DFT results

Experiment gives unstrained Ti2Se (Pnnm) a volume of 16.46 Å³/atom (diffraction). Calculations on Ti2Se (P63/mmc) (-1.2% (0001) biaxial strain) with DFT (r2SCAN) yield a volume of 17.2 Å³ per atom.

With DFT (r2SCAN), we obtain for U3CrSb5 (P63/mcm) a volume of 25.6 Å³ per atom.

Experiment gives CuMoO4 (P-1) a volume of 11.13 Å³/atom (diffraction). With DFT (r2SCAN), we obtain for CuMoO4 (copper molybdate) (P21/c) a volume of 13.0 Å³ per atom.

Calculations on ZrTi2VC4 (C2/m) (-3.6% (001) biaxial strain) with DFT (LDA) yield a volume of 9.7 Å³ per atom.

Calculations on Pb2OsO6 (P21/c) with DFT (r2SCAN) yield a volume of 15.6 Å³ per atom.

Calculations on C10H13Cl2N3O4 (P-1) with r2SCAN+rVV10 yield a volume of 9.6 Å³ per atom.

With PET-OMat-S+D3(BJ) (machine-learned potential), we obtain for In2Al5Sb7 (I-4m2) a volume of 30.7 Å³ per atom.

With r2SCAN+rVV10, we obtain for Bi2CuZrS5 (Cmc21) a volume of 21.6 Å³ per atom.

With GAM, we obtain for GaVO4 (I-4) (at 6 GPa) a volume of 13.7 Å³ per atom.

When MgMoO4 (C2/m) is measured, the volume is 13.23 Å³/atom (293 K, diffraction). Calculations on beta-magnesium molybdate (C2/m) with hybrid DFT (HSE06) yield a volume of 13.4 Å³ per atom.

With DFT (PBEsol), we obtain for Ba4Sr3MgGe4 (Pm) (+1.5% (001) biaxial strain) a volume of 33.6 Å³ per atom.

Calculations on Sc5As4Se (I4/m) with DFT (r2SCAN) yield a volume of 20.5 Å³ per atom.

With MACE-MPA-0 (machine-learned potential), we obtain for Ti5Pb4 (I4/mmm) a volume of 20.3 Å³ per atom.

In experiments on BaCu8P4 (I4/m), the volume is 15.49 Å³/atom (diffraction). Calculations on BaCu8P4 (P-1) with PET-OMat-S (machine-learned potential) yield a volume of 15.5 Å³ per atom.

Calculations on Li3LuO3 (R-3) with hybrid DFT (HSE06) yield a volume of 10.5 Å³ per atom.

In experiments on Fe2Mo3O8 (P63mc), the volume is 11.20 Å³/atom (diffraction). With r2SCAN+U, we obtain for Fe2Mo3O8 (Cmc21) a volume of 11.3 Å³ per atom.

Calculations on LaCuZnP2 (P3m1) with DFT (r2SCAN) yield a volume of 19.3 Å³ per atom.

Calculations on Pd3In2Sn3 (R-3m) with r2SCAN+rVV10+SOC yield a volume of 20.2 Å³ per atom.

With r2SCAN+rVV10, we obtain for C15H10CsNO5 (P21) a volume of 10.4 Å³ per atom.

Calculations on BiFeO4 (I41md) with r2SCAN+U yield a volume of 12.1 Å³ per atom.

With DFT (PBEsol), we obtain for Hf2Au3Cu (P4mm) a volume of 17.2 Å³ per atom.

With DFT (r2SCAN), we obtain for NiPS3 (C2/m) a volume of 19.5 Å³ per atom.

Measurements on SiC (27-layer polytype, R3m) find a volume of 10.34 Å³/atom (diffraction). Calculations on SiC (silicon carbide) (P-6m2) with r2SCAN+rVV10 yield a volume of 14.0 Å³ per atom.

Calculations on Cd5ZnS3Se3 (P3m1) with DFT (PBEsol) yield a volume of 25.5 Å³ per atom.

Calculations on VAg2Au8 (P-1) with DFT (r2SCAN) yield a volume of 17.3 Å³ per atom.

With r2SCAN+D3(BJ), we obtain for CS2 (carbon disulfide) (Pbcn) a volume of 26.4 Å³ per atom.

Calculations on NiRh2 (Cmcm) with DFT (r2SCAN) yield a volume of 12.9 Å³ per atom.

With DFT (r2SCAN), we obtain for LiCeClF4 (C2/m) a volume of 17.2 Å³ per atom.

Calculations on Ga(OH)3 (R-3) with DFT (r2SCAN) yield a volume of 7.4 Å³ per atom.

With PET-OMat-S (machine-learned potential), we obtain for Nb4HgAlC2 (P-6m2) a volume of 15.5 Å³ per atom.

With r2SCAN+rVV10, we obtain for HgZnSe2 (Cm) a volume of 25.4 Å³ per atom.

With DFT (r2SCAN), we obtain for GdPt2Si (Pnma) a volume of 17.7 Å³ per atom.